Simulation summary

Ca5Si3(0 0 1) surface in I4/mcm, #140, Si-terminated, with 2 Ca beneath and, on the other side, terminated by 2 Ca, with CaSi2 beneath | r2SCAN | average surface energy of the two slab faces 1.04 J/m² | mean direction-averaged surface stress (tensile positive) -0.6 N/m
Ni3Pt4 in R3, (0001) surface | r2SCAN | surface energy σ 1.72 J/m²
tetragonal Nb5Te4 (110)/orthorhombic GeSe (100) stack | r²SCAN+rVV10 (remark: this method failed a lab check: work of separation) | interfacial work of separation 0.40 J/m²
Bi2OS2 in P4/nmm, #129, fluorine substituting for oxygen | r²SCAN+rVV10 with HSE06 band edges (remark: further charges may be stable) | donor level (+/0) above Ev 1.28 eV | donor level (+/0) below Ec 0.00 eV
amorphous Zr2Al2O7, Nb on Zr's site, mean over sites | r2SCAN (remark: the same calculation in HSE06 failed its lab check; a learned potential made the glass) | donor level (+/0) above Ev 3.00 eV | acceptor level (0/−) above Ev 3.68 eV
BIT in Aea2, #41 | HSE06 | calculated minimum direct band gap 4.32 eV | calculated SOC-corrected band gap 3.55 eV | calculated lowest direct energy gap with spin–orbit effects 3.97 eV; vs experiment: band gap 3.33 eV (orthorhombic layered perovskite (Aurivillius), powder, UV-vis diffuse reflectance spectroscopy)
CePd3As2 in C2/m, #12 | r2SCAN | Ce 5d contribution to N(EF) in states per eV per Ce atom 0.45 | Ce 4f contribution to N(EF) in states per eV per Ce atom 0.46 | Pd 4d contribution to N(EF) in states per eV per Pd atom 0.31 | As 4s contribution to N(EF) in states per eV per As atom 0.023 | As 4p contribution to N(EF) in states per eV per As atom 0.40
SrPtO3 in Pnma, #62 | r2SCAN | energy separation between the two highest valence bands 0.04 eV
Tl2BaCaI6 in R3, #146 | r²SCAN+rVV10 | shortest Ca–I bond length 3.11 Å | shortest Ba–I bond length 3.39 Å | shortest Tl–I bond length 3.44 Å
CuAl2-type dichromium boride(1 0 0) surface, 10.2 Å thin film | r2SCAN (remark: doubtful) | vacuum work function 3.79 eV; vs experiment: Cr2B (phase not stated): work function 2.58 eV (298 K)
Zn4O(AsO4)2 in P21/c, #14, fluorine substituting for oxygen, 4e position (0.49, 0.17, 0.01), grown under conditions most conducive to this defect | r²SCAN with HSE06 band edges (remark: further charges may be stable) | formation energy (charge +1, Fermi level at VBM) -2.14 eV
Mn6Fe7 in R3m, #160, NM calculation | r2SCAN | mass density 8.85 g/cm3 | cohesive energy 3.30 eV atom⁻¹ | Fermi-level density of states 1.608 per eV per atom